Calculated properties

Q: What does r2SCAN give for Ba₂FeBe₃As₄ [P4/nmm]?
A: The computed energy gap is 0.00 eV.

Task: estimate the r2SCAN+U result for Li₄Ni₅O₁₀ [C2/m].
Answer: computed energy gap 0.98 eV

Q: What does LDA give for ordered HgTe₀.₂₅S₀.₇₅ [P-43m]?
A: The computed energy gap is 0.00 eV.

Q: What does HSE06@PBE give for AgBiI4 [Imma]?
A: The computed energy gap is 1.96 eV.
Measurements on AgBiI4 (rudorffite, hexagonal setting, R-3m) find a band gap of 1.72 eV (powder, UV-vis diffuse reflectance).

Q: What does HSE06 give for CsKHfCl6 [P-43m]?
A: The computed energy gap is 5.50 eV.

Task: estimate the r2SCAN+rVV10 result for K₄AgBr₅ [I4/m].
Answer: computed energy gap 3.31 eV

Q: What does r2SCAN+rVV10 give for Pb2BiAsS6 [C2/m]?
A: The computed energy gap is 0.00 eV.

Q: What does HSE06 give for LiCo₂O₄ [I4₁/amd]?
A: The computed energy gap is 2.32 eV.

Q: What does r2SCAN give for CsAgCl₂ [P4/nmm]?
A: The computed energy gap is 2.83 eV.
As measured, CsAgCl2 (Cmcm) has an optical gap of 4.17 eV (powder, UV-vis spectrum).

Task: estimate the r2SCAN result for Pd₅Pb₈ [Pm-3m].
Answer: computed energy gap 0.00 eV

Task: estimate the HSE06 result for AlAsO₄ (aluminum arsenate) [I4₁md].
Answer: computed energy gap 2.94 eV

Q: What does RPBE give for CdAs₂ (cadmium diarsenide) [I4₁22] (remark: doubtful: the gap is so narrow that the bands may be crossed or inverted)?
A: The computed energy gap is 0.06 eV.
When it is measured, the band gap is 1.0 eV (298 K).

Q: What does HSE06@PBE give for AlB2N3 [I-4m2] (-1% biaxial strain in the (100) plane)?
A: The computed energy gap is 4.52 eV.

Task: estimate the LDA result for a 2D form of HfTeSe₂.
Answer: computed energy gap 0.00 eV

Q: What does r2SCAN give for BaCdSb [C2/m]?
A: The computed energy gap is 0.34 eV.

Task: estimate the an optimally tuned hybrid with spin-orbit coupling result for SrHfSeS2 [Pnma].
Answer: computed energy gap 1.58 eV